According to r²SCAN, V3Ge5 [Pnna] has a formation energy of -0.1 eV per atom.

According to LDA, Ti<sub>2</sub>CoCu [P4/mmm, #123] (remark: doubtful: it includes the strain energy of another functional's geometry) has a formation energy of -0.2 eV per atom.

At the r²SCAN level, Hf<sub>5</sub>ZrRh<sub>4</sub>Cu<sub>2</sub> [I4/mmm, #139] shows a formation energy of -0.6 eV per atom.

According to PBEsol+D3, Ba<sub>3</sub>OS<sub>2</sub> [P-3m1, #164] (P3m1 order with 17% unlike pairs) (remark: doubtful: it includes the strain energy of another functional's geometry) has a formation energy of -2.5 eV per atom.

According to r2SCAN+rVV10, Cs<sub>3</sub>Pm<sub>2</sub>TmTe<sub>6</sub> [C2/m, #12] has a formation energy of -1.7 eV per atom.

According to r2SCAN+D3(BJ), InTeF [P-1, #2] has a formation energy of -1.4 eV per atom.

According to r2SCAN+rVV10, LiAgHgSiSe<sub>3</sub>Te [P1, #1] (remark: doubtful: it includes the strain energy of another functional's geometry) has a formation energy of -0.5 eV per atom.

At the r²SCAN level, Y<sub>3</sub>IrGa<sub>3</sub>Sn<sub>2</sub> [P-62m, #189] shows a formation energy of -0.8 eV per atom.

According to r²SCAN, Sc<sub>2</sub>Zr<sub>2</sub>O<sub>7</sub> [Amm2, #38] has a formation energy of -3.7 eV per atom.

At the r²SCAN level, Rb<sub>4</sub>NaF<sub>6</sub> [R-3c, #167] shows a formation energy of -2.6 eV per atom.

At the PBE+D3 level, CuInTe2 [I-42d] shows a formation energy of -0.2 eV per atom. Experiment gives CuInTe2 (I-42d) a formation enthalpy of -107.1 kJ/mol.

At the PBEsol level, HgTl<sub>2</sub>PbCl<sub>4</sub> [C2/m, #12] shows a formation energy of -0.9 eV per atom.

According to r²SCAN, Y<sub>2</sub>CrS<sub>4</sub> [Pca2<sub>1</sub>, #29] has a formation energy of -1.9 eV per atom.

At the RPBE level, D024 ZrPd<sub>3</sub> shows a formation energy of -0.8 eV per atom. In experiments on it, the formation enthalpy is -338 kJ/mol, or -0.875 eV per atom.

At the r²SCAN level, Fe<sub>6</sub>Ga<sub>2</sub>Al [P-3m1, #164] shows a formation energy of -0.1 eV per atom.

At the r2SCAN+rVV10 level, SrSnSeS [Pmm2] shows a formation energy of -1.4 eV per atom.

At the PET-MAD-S 1.6 (machine-learned potential) level, LaCdPb [P6<sub>3</sub>mc, #186] shows a formation energy of -0.6 eV per atom.

According to r2SCAN+D3(BJ)+SOC, ordered Ba<sub>0.5</sub>Sr<sub>0.5</sub>Al<sub>2</sub> [Imm2, #44] has a formation energy of -0.3 eV per atom.

At the r²SCAN level, La8Pt5Au [I-4] shows a formation energy of -1.1 eV per atom.

At the HSE06+D3 level, Ag<sub>2</sub>InGaSe<sub>4</sub> [I-4, #82] shows a formation energy of -0.5 eV per atom.

At the r²SCAN level, Ag5Au6Ga [Immm] shows a formation energy of -0.1 eV per atom.

At the LAK level, V<sub>6</sub>MoFe [Cmmm, #65] (remark: doubtful: it includes the strain energy of another functional's geometry) shows a formation energy of 0.0 eV per atom.

According to r²SCAN, monoclinic Tb5DyN6 [No. 12] has a formation energy of -1.9 eV per atom.

At the r²SCAN level, RaBi<sub>2</sub>F<sub>8</sub> [C2/m, #12] shows a formation energy of -3.0 eV per atom.

At the r2SCAN+U level, Mn<sub>2</sub>OF<sub>3</sub> [C2/m, #12] shows a formation energy of -2.6 eV per atom.

According to r²SCAN, Zr<sub>6</sub>C<sub>3</sub>N<sub>2</sub> [C2/m, #12] has a formation energy of -1.4 eV per atom.

According to PBEsol+D3(BJ), Ca<sub>3</sub>MgO<sub>12</sub> [C2, #5] (remark: doubtful: it includes the strain energy of another functional's geometry) has a formation energy of -1.6 eV per atom.

According to HSE06, Ta<sub>6</sub>FeRu [Amm2, #38] (1 + 1 superlattice) has a formation energy of 0.0 eV per atom.

At the rVV10 level, WPtS<sub>3</sub>Se [P3m1, #156] shows a formation energy of -0.4 eV per atom.

At the r²SCAN level, CaAlF5 [P212121] shows a formation energy of -4.0 eV per atom.

According to PBEsol, ZrPtNi<sub>3</sub>Pd [Cm, #8] (Cm order with 42% unlike pairs) has a formation energy of -0.5 eV per atom.

At the r²SCAN level, BaEuAg<sub>2</sub>Cu<sub>2</sub>Ge<sub>4</sub> [C222, #21] shows a formation energy of -0.4 eV per atom.